Calculated properties

[r2SCAN+D3] Fe3P (space group I-4): magnetization M = 1.7 μB/atom [measured: net moment = 1.38 μB/atom (extrapolated to 0 K, from the saturation magnetisation, on bulk and powder samples)]
[PET-MAD-S 1.6 (machine-learned potential)] Li₅BrI₄ (space group I4/mmm): lowest Γ-point phonon frequency excluding acoustic modes (imaginary reported as negative) = -118.2 cm^-1